Computed values

crystal & symmetry & system & functional & remark & result & experimental value \\
\hline
copper & - & - & DFT (PBEsol) & - & atomic volume 11.3 Å3/atom & volume = 11.83 Å³/atom (diffraction) \\
half-Heusler lithium zinc arsenide & F$\bar{4}$3m & - & HSE06@PBE & - & computed energy band gap 1.55 eV & band gap = 1.51 eV (300 K, optical absorption edge) \\
AlVSe4 & P2/m & sheet, 1 layer & PBE+D3(BJ) & - & energy of cleavage 0.50 J/m^2 & - \\
4H-tin disulfide & - & - & r2SCAN+rVV10 & - & net spin moment 0.00 μB per atom & - \\
Au-Cu-Sn compound AuCuSn$_2$ & P3m1 & under uniaxial strain of -2% in the [0001] direction & r2SCAN meta-GGA & doubtful & E$_{strained}$ − E$_{unstrained}$ 4.277 meV/atom & - \\
Li$_2$FeO$_3$ (lithium iron oxide) & Fdd2 & metal: Li, role: cathode & r2SCAN+U & - & V$_{avg}$ (vs. Li, lower cutoff 1.5 V) 2.27 V; specific capacity for lithium down to 1.5 V 398 mAh/g; volume change on Li uptake down to 1.5 V 45 % & - \\
SnSi3 & P3m1 & - & LAK & - & computed direct band gap 0.656 eV & - \\
yellow-phase rubidium tin iodide & Pnma & - & r2SCAN+rVV10 & - & pressure coefficient of the mean refractive index 69.53 10⁻³ per GPa; max. stress optical coefficient (SOC) 84.92 per TPa; highest AO figure of merit for longitudinal acoustic waves 190.85 10⁻¹⁵ s³/kg; Brillouin figure (n⁷p²/ρv)_max 1719 10⁻⁹ m² s/kg & - \\
Sc2W2AlC2N & P63/mmc & - & r2SCAN meta-GGA & - & atomic volume 13.2 Å3/atom & - \\
RbK3S3Cl2 & Pmn21 & - & r2SCAN meta-GGA & - & electronic part of the relative permittivity at the r²SCAN level 3.08 & - \\
K$_3$PtH$_6$ (potassium platinum hydride) & Cmmm & - & r2SCAN meta-GGA & - & net spin moment 0.00 μB per atom & - \\
CsSrN$_3$Cl$_2$ & Pm & - & r2SCAN+rVV10 & - & atomic volume 28.5 Å3/atom & - \\